Simulation summary

formula	symmetry	case	method	remark	result	lab value
hexagonal Ni₃In₂Ge	P6/mmm, No. 191	-	LDA	-	electronic density of states near the Fermi level (within about 0.2 eV) 0.566 states/eV per atom	-
orthorhombic MgCd₂HgS₄	Amm2, No. 38	-	r2SCAN	-	directionally averaged hole effective mass (harmonic mean) 0.371 m_0	-
Hf2In2N	P63/mmc	-	r2SCAN+rVV10	-	magnetic moment 0.00 μB/atom	-
orthorhombic Y₂NbRu₂	Immm, No. 71	(101) facet, a half-occupied layer of Nb termination above Y	r2SCAN	-	work function 3.00 eV	-
α-quartz GeO₂	P3₁21, No. 152	complex formed by the oxygen vacancy and nitrogen incorporated on the oxygen sublattice (VO–NO)	r2SCAN	N_O–v_O(0) has rearranged away from the named sites; N_O–v_O(-1) has rearranged away from the named sites	acceptor level (0/−) above E_v 3.17 eV	-
tetragonal Cu₂TlInS₄	I4̄, No. 82	tin incorporated on the thallium sublattice (SnTl), 1 in 4	HSE06	-	theoretical max. energy gap near E_F 0.347 eV; theoretical electronic gap between occupied and empty levels 0.000 eV	-
hexagonal MoNi₅	P6̄2m, No. 189	(101̄0) facet, 15.1 Å film	PBEsol	-	electronic density of states near the Fermi level (within about 0.2 eV) 1.189 states/eV per atom	-
rhombohedral RuIrF₆	R3̄, No. 148	-	r2SCAN	-	electric field gradient (EFG) V_zz at ruthenium nuclei 17.3 ×10²¹ V/m²; η_Q(Ru) 0.00; absolute value of the nuclear quadrupole coupling constant of ruthenium 193 MHz; highest nuclear quadrupole resonance frequency of ruthenium 57.8 MHz; electric field gradient (EFG) V_zz at fluorine nuclei 17.1 ×10²¹ V/m²; η_Q(F) 0.47	-
tetragonal CePdGa₆	P4/mmm, No. 123	-	PBEsol	doubtful	unit-cell parameter c 7.841 Å	a = 4.345, c = 7.917 Å (layered tetragonal, single crystal X-ray diffraction)
orthorhombic Ba₂In₂O₅	Pmm2, No. 25	-	HSE06	-	theoretical bandgap 1.53 eV	Ba2In2O5 (Ima2): optical gap 2.94 eV (at an unstated temperature, by diffuse reflectance spectroscopy, on a polycrystal)
triclinic Fe(C₄H₄N₈)(SCN)₂·2H₂O	P1̄, No. 2	-	r2SCAN+rVV10	-	electric field gradient (EFG) V_zz at sulfur nuclei 21.6 ×10²¹ V/m²; η_Q(S) 0.09; absolute value of the nuclear quadrupole coupling constant of sulfur 36.3 MHz; highest nuclear quadrupole resonance frequency of sulfur 18.2 MHz	-
hexagonal Sc₃ZnAl₃Si₂	P6̄2m, No. 189	-	r2SCAN	-	L* 80; CIELAB a* -4; CIELAB b* 4; chroma in the CIE L*a*b* colour space 6	-
rhombohedral CaMg₂Ag₂Sn₂	R3̄m, No. 166	-	r2SCAN	-	absolute value of the nuclear quadrupole coupling constant of magnesium 1.59 MHz; highest nuclear quadrupole resonance frequency of magnesium 0.477 MHz; electric field gradient (EFG) V_zz at silver nuclei 6.85 ×10²¹ V/m²; η_Q(Ag) 0.00	-
orthorhombic Pd₅PtAl₆	Immm, No. 71	-	r2SCAN	-	mean Bader atomic volume of palladium 21.4 Å³; mean Bader atomic volume of platinum 26.0 Å³; mean Bader atomic volume of aluminum 6.3 Å³	-
orthorhombic Sr₂Pt₃Zn₅	Ibam, No. 72	-	r2SCAN	-	optical reflectivity R at 450 nm 52 %; optical reflectivity R at 550 nm 63 %; optical reflectivity R at 633 nm 64 %; optical reflectivity R at 650 nm 64 %	-
tetragonal KNbF₆	P4₂/mcm, No. 132	free carriers (electrons)	HSE06+SOC	The electrons are so heavy that they may hop rather than move in bands, which the calculation assumes	600 K Seebeck coefficient when doped to 1e+18 carriers per cubic centimeter -877 μV/K; 600 K Seebeck coefficient when doped to 1e+19 carriers per cubic centimeter -678 μV/K; 600 K Seebeck coefficient when doped to 1e+20 carriers per cubic centimeter -480 μV/K; 600 K Seebeck coefficient when doped to 1e+21 carriers per cubic centimeter -279 μV/K	-